{"formula": "NiPdAuZn3", "sg": "I4/mmm", "case": "+1.5% biaxial strain in the (110) plane, other dimensions held", "xc": "GGA-PBEsol", "DOS within ~0.4 eV of E_F [states/eV per atom]": 0.324, "strain energy [meV atom⁻¹]": 6.227, "mean in-plane stress (negative in compression) [GPa]": 4.772}
{"formula": "monoclinic Hf6Ta4Ga5Ge", "sg": "C2/m, #12", "case": "small pair separation", "xc": "r²SCAN+D3(BJ)-ATM+SOC", "DOS within ~0.4 eV of E_F [states/eV per atom]": 0.422}
{"formula": "cubic ScTaRuIr", "sg": "F-43m, #216", "case": "Mo on the Ta site, substitution level 1/8", "xc": "r²SCAN+SOC", "DOS within ~0.4 eV of E_F [states/eV per atom]": 0.793}
{"formula": "orthorhombic La2ScTe", "sg": "Cmme, #67", "case": "in the unit cell of La2BiTe", "xc": "HSE06 hybrid DFT", "DOS within ~0.4 eV of E_F [states/eV per atom]": 1.046}
{"formula": "triclinic SrPd2Bi2", "sg": "P-1, #2", "case": "Sb on the Bi site (5-fold site), substitution level 1/12", "xc": "vdW-DF3-opt2", "DOS within ~0.4 eV of E_F [states/eV per atom]": 0.466}
{"formula": "Hf5ZrSe8", "sg": "P1", "case": "+1% uniaxial strain along [001]", "xc": "SCAN", "DOS within ~0.4 eV of E_F [states/eV per atom]": 0.456}
{"formula": "cubic BaFeO3", "sg": "Pm-3m", "xc": "BEEF-vdW", "DOS within ~0.4 eV of E_F [states/eV per atom]": 0.273, "spin polarization around the Fermi energy [%]": -26.67, "largest local spin magnetic moment μ_spin [Bohr magnetons]": 2.903}
{"formula": "orthorhombic NiIn2O4", "sg": "Imma, #74", "case": "in the unit cell of NiGa2O4", "xc": "GGA-PBEsol", "DOS within ~0.4 eV of E_F [states/eV per atom]": 0.148, "spin polarization around the Fermi energy [%]": 63.86, "largest local spin magnetic moment μ_spin [Bohr magnetons]": 1.441}
{"formula": "tetragonal Ir3CuAl4", "sg": "I4/mmm, #139", "case": "I4/mmm ordering, 42% unlike pairs", "xc": "TASK", "DOS within ~0.4 eV of E_F [states/eV per atom]": 0.221}
{"formula": "HfFe2Al", "sg": "P4/mmm", "case": "Zr substituting for Hf, 12.5% Zr", "xc": "TPSS", "remark": "doubtful: the result may owe much to the strain of another method's geometry", "DOS within ~0.4 eV of E_F [states/eV per atom]": 0.906, "spin polarization around the Fermi energy [%]": -42.65, "total spin magnetic moment of the cell [Bohr magnetons]": 5.905, "largest local spin magnetic moment μ_spin [Bohr magnetons]": 0.693}
{"formula": "monoclinic VFe2S4", "sg": "Pm, #6", "xc": "SCAN+rVV10", "DOS within ~0.4 eV of E_F [states/eV per atom]": 0.582}
{"formula": "Hf3V3C5N", "sg": "P4/mmm", "xc": "HSE12", "DOS within ~0.4 eV of E_F [states/eV per atom]": 0.193, "largest local spin magnetic moment μ_spin [Bohr magnetons]": 1.209}
{"formula": "NbIr", "sg": "Pmma", "case": "Mo substituting for Nb (site 2 of 2), 1 in 12", "xc": "vdW-DF-cx", "DOS within ~0.4 eV of E_F [states/eV per atom]": 0.828}
{"formula": "CsCl-type MnPd", "case": "Cd on the Pd site, substitution level 1/16", "xc": "r2SCAN meta-GGA", "remark": "not the ground state", "DOS within ~0.4 eV of E_F [states/eV per atom]": 0.431, "spin polarization around the Fermi energy [%]": -30.07, "total spin magnetic moment of the cell [Bohr magnetons]": 72.6, "largest local spin magnetic moment μ_spin [Bohr magnetons]": 4.251}
{"formula": "rhombohedral Ti2Ni2Zn3", "sg": "R-3m, #166", "case": "Co on the Ni site, substitution level 1/8", "xc": "optPBE-vdW", "DOS within ~0.4 eV of E_F [states/eV per atom]": 0.518}
{"formula": "hexagonal Mg7Y3Ru", "sg": "P63/mmc, #194", "case": "Ta on the Y site, substitution level 1/12", "xc": "AM05", "DOS within ~0.4 eV of E_F [states/eV per atom]": 0.664}
{"formula": "tetragonal Sr8Sb5Te", "sg": "I-4, #82", "case": "Ge on the Sb site (site 1 of 2), substitution level 1/10", "xc": "N12", "DOS within ~0.4 eV of E_F [states/eV per atom]": 0.512}
{"formula": "orthorhombic YCuSi", "sg": "Pmmm, #47", "case": "Sb on the Si site, substitution level 1/8", "xc": "BLYP", "DOS within ~0.4 eV of E_F [states/eV per atom]": 0.486}
{"formula": "HfNiCuIn", "sg": "F-43m", "xc": "r2SCAN meta-GGA", "DOS within ~0.4 eV of E_F [states/eV per atom]": 0.404}
{"formula": "η-Mn3N2", "case": "under uniaxial strain of -2.4% in the [001] direction, other dimensions fixed", "xc": "GGA-PBEsol", "DOS within ~0.4 eV of E_F [states/eV per atom]": 0.660, "highest Γ-point phonon frequency of the simulation cell [1/cm]": 675.4, "largest local spin magnetic moment μ_spin [Bohr magnetons]": 2.353, "experiment": "unstrained Mn3N2 (I4/mmm): ordered moment = 3.4 μB (for Mn, 11 K, neutron powder diffraction)"}
{"formula": "hexagonal UPdGa", "sg": "P-62m, #189", "xc": "HSE06 hybrid DFT", "DOS within ~0.4 eV of E_F [states/eV per atom]": 0.423, "spin polarization around the Fermi energy [%]": 2.48, "largest local spin magnetic moment μ_spin [Bohr magnetons]": 2.078}
{"formula": "trigonal Nb6SnS8", "sg": "P-3, #147", "xc": "HISS", "DOS within ~0.4 eV of E_F [states/eV per atom]": 0.166}
{"formula": "Co3NiAs3S5", "sg": "R3", "case": "Cr substituting for Co, 1 in 6", "xc": "GGA-PBEsol", "DOS within ~0.4 eV of E_F [states/eV per atom]": 0.411}
{"formula": "monoclinic La4SbP2Se", "sg": "P2/m, #10", "xc": "HSE06 hybrid DFT", "DOS within ~0.4 eV of E_F [states/eV per atom]": 0.258}
{"formula": "triclinic Y3Pt8Cu", "sg": "P1, #1", "case": "neutral O interstitial, simulation box of 36 atoms", "xc": "r2SCAN meta-GGA", "DOS within ~0.4 eV of E_F [states/eV per atom]": 0.497}
{"formula": "orthorhombic MgPtP", "sg": "Pmc21, #26", "case": "B on the P site (site 1 of 2), substitution level 1/8", "xc": "HISS", "DOS within ~0.4 eV of E_F [states/eV per atom]": 0.156}
{"formula": "Ti2Ga5", "sg": "P4/mbm", "case": "neutral Ti-on-Ga antisite (site 1 of 2), 42-atom cell", "xc": "HSE06 hybrid DFT", "DOS within ~0.4 eV of E_F [states/eV per atom]": 0.426}
{"formula": "rhombohedral Sb3InTe6", "sg": "R3m, #160", "xc": "rev-vdW-DF2", "DOS within ~0.4 eV of E_F [states/eV per atom]": 0.219}
{"formula": "rhombohedral TiMoS3Se", "sg": "R3m, #160", "case": "neutral O interstitial, simulation box of 24 atoms", "xc": "DFT-LDA", "DOS within ~0.4 eV of E_F [states/eV per atom]": 0.206}
{"formula": "tetragonal Fe4AlSi3", "sg": "P4/mmm, #123", "xc": "DFT-LDA", "DOS within ~0.4 eV of E_F [states/eV per atom]": 0.535}
{"formula": "half-Heusler DyPtSb", "xc": "PBEsol+SOC", "DOS within ~0.4 eV of E_F [states/eV per atom]": 1.741, "largest local spin magnetic moment μ_spin [Bohr magnetons]": 4.645, "maximum absolute site-resolved orbital moment m_orb [Bohr magnetons]": 2.957}
{"formula": "LaMoO4", "sg": "C2/c", "xc": "DFT-LDA", "DOS within ~0.4 eV of E_F [states/eV per atom]": 0.613, "largest local spin magnetic moment μ_spin [Bohr magnetons]": 0.000}